At the r2SCAN+U level, CoAlW₂O₈ (P-1, No. 2) shows an energy above the convex hull of 52 meV/atom and a density of 7.68 g cm⁻³.

According to r2SCAN, spinel HgAl₂Se₄ (at 300 K) has a Λ_median of heat-carrying phonons of 31 nm, a median speed of heat-carrying phonons of 2.1 km s⁻¹ and a τ_median of heat-conducting phonons of 16 ps.

According to r2SCAN+U, a single Cr ↔ Sc site swap in Sr₃ScCrO₆ (R-3c, No. 167) (charge: 0) has an energy required to interchange two atoms on nearby lattice sites of 1.51 eV.

According to r2SCAN, M-ErTaO₄ has a formation energy per atom of -3.59 eV atom⁻¹.

At the PBEsol level, Fe12Ga2SiGe (I4/mmm) (spins ferromagnetic) shows a volume of 11.3 Å³ per atom.

According to r2SCAN+rVV10, BSeF (P3m1) (at 300 K) has a κ_L,a of 24 W/m-K and a b-axis lattice thermal conductivity of 24 W/m-K.

At the r2SCAN+rVV10 with HSE06 band edges level, V_Se in Ag₂Al₂Te₃Se (C2, No. 5) shows an emission bandwidth at 300 K for hole capture by a center of charge -1 of 0.24 eV.

According to r2SCAN+rVV10, C₇H₆CuN₄ (Cmcm, No. 63) has an energy above the convex hull of 271 meV/atom, a cohesive energy of 4.98 eV atom⁻¹ and a density of 1.84 g cm⁻³.

At the r2SCAN+U level, alpha-Co₂P₂O₇ shows a Weiss temperature of 0.099 K.

At the r2SCAN level, SrAl2 (P4/nmm) shows a volume of 26.3 Å³ per atom.

At the r2SCAN level, CsRaSiO₃(OH) (P2₁, No. 4) shows a principal EFG component V_zz at the H site of 3.13 ×10²¹ V/m², a (V_xx − V_yy)/V_zz at the H site of 0.06, an absolute value of the nuclear quadrupole coupling constant of hydrogen of 0.216 MHz, a position of the highest-frequency peak in the hydrogen NQR spectrum of 0.165 MHz, a principal EFG component V_zz at the Si site of 4.26 ×10²¹ V/m² and a (V_xx − V_yy)/V_zz at the Si site of 0.25.

At the r2SCAN+U+rVV10 level, KHgFe2I8 (P-1) shows a density of states at the Fermi energy of 0.34 per eV per atom.

At the LDA level, Ta4AlC3 (P63/mmc) shows a C33 of 450 GPa, a C44 of 160 GPa and a C66 of 174 GPa.

At the r2SCAN+rVV10 level, FrPdTe (C2/m) shows an absorption cross section per unit volume of a small sphere in water from 400 to 700 nm of 8.6 μm²/μm³ and an absorption cross section per unit volume of a small sphere in water from 700 to 1350 nm of 11 μm²/μm³.

At the r2SCAN level, Ba2AuAl4Si3 (P-4m2) shows a reflectance at 450 nm of 54 %, a reflectance at 550 nm of 54 %, a reflectance at 633 nm of 56 % and a reflectance at 650 nm of 56 %.

At the r2SCAN+rVV10 level, RbNaPa₂S₅ (I4/mcm, No. 140) shows a principal EFG component V_zz at the Rb site of -2.64 ×10²¹ V/m², a (V_xx − V_yy)/V_zz at the Rb site of 0.00, an absolute value of the nuclear quadrupole coupling constant of rubidium of 8.54 MHz, a position of the highest-frequency peak in the rubidium NQR spectrum of 4.27 MHz, a principal EFG component V_zz at the Na site of -1.60 ×10²¹ V/m² and a (V_xx − V_yy)/V_zz at the Na site of 0.00.

At the r2SCAN level, SrNiGaGe₂ (I-4m2, No. 119) shows a reflection dip wavelength λ_dip of 410 nm and a reflectance at the local minimum of the reflection spectrum of 39 %.

According to PBEsol, InGaAl₂Sb₄ (R3m, No. 160) has a formation energy per atom of -0.09 eV atom⁻¹.

At the r2SCAN level, Cd2SnSiP4 (I-4) shows a valence-band separation E_v1 − E_v2 of 0.04 eV.

According to r2SCAN+U+rVV10, WCl₃ (P1, No. 1) has a one-dimensional r.m.s. amplitude of vibration of tungsten atoms at 0 K of 0.034 angstrom and a one-dimensional r.m.s. amplitude of vibration of chlorine atoms at 0 K of 0.056 angstrom.

According to r2SCAN, TiTaN2 (P4/mmm) has a formation energy per atom of -1.50 eV atom⁻¹.

According to r2SCAN+U, LiNiCo₂F₈ (Cmmm, No. 65) has a T_vis of a 10 nm film of 97 %, a width of the hyperbolic frequency range of 0.31 eV and a mean imaginary part of the interband dielectric function from 800 to 2500 nm of 0.02.

At the PBEsol level, V_Se⁰ (site 2 of 2) in Sc₆SiAs₂Se₃ (C2/m, No. 12) (36-atom cell, from the pure elements) shows a formation energy of 4.00 eV.

According to SG4, In4GaAs5 (Imm2) has a calculated energy band gap of 0.00 eV. Experimentally, In0.8Ga0.2As (alloy, zinc blende, F-43m) has a band gap of 0.55 eV (film, 77 K, photoluminescence).

At the r2SCAN+U level, pyroxene SrMnGe₂O₆ (at 600 K) shows a phonon frequency at 50% of cumulative κ_lat (grain size 100 nm) of 66 cm^-1 and a phonon frequency at 90% of cumulative κ_lat (grain size 100 nm) of 257 cm^-1.

According to rev-vdW-DF2, BaInGa₃ (I-4m2, No. 119) has a calculated energy band gap of 0.00 eV.

At the r2SCAN level, Cr4RhIr (F-43m) shows a Cr-3d N(E_F) per eV per Cr atom of 0.54, a Rh-4d N(E_F) per eV per Rh atom of 0.41 and an Ir-5d N(E_F) per eV per Ir atom of 0.44.

At the r2SCAN level, Er₂(CO₃)₃ (I2₁3, No. 199) shows a volume of 13.2 Å³ per atom.

At the r2SCAN level, YB₃O₆ (Ibam, No. 72) shows a calculated energy band gap of 5.64 eV.

According to r2SCAN+rVV10, Sr4GeTe5 (I4) has a bulk modulus K of 36 GPa.

At the r2SCAN level, Li2AgSnF8 (Cmmm) shows a d_NN(Sn–F) of 1.95 angstrom, a d_NN(Li–F) of 1.98 angstrom and a d_NN(Ag–F) of 2.03 angstrom.

According to r2SCAN, LaY₂S₃ (P-3m1, No. 164) has a principal EFG component V_zz at the La site of -4.00 ×10²¹ V/m², a (V_xx − V_yy)/V_zz at the La site of 0.00, an absolute value of the nuclear quadrupole coupling constant of lanthanum of 19.9 MHz, a position of the highest-frequency peak in the lanthanum NQR spectrum of 4.27 MHz, a principal EFG component V_zz at the Y site of 0.26 ×10²¹ V/m² and a (V_xx − V_yy)/V_zz at the Y site of 0.00.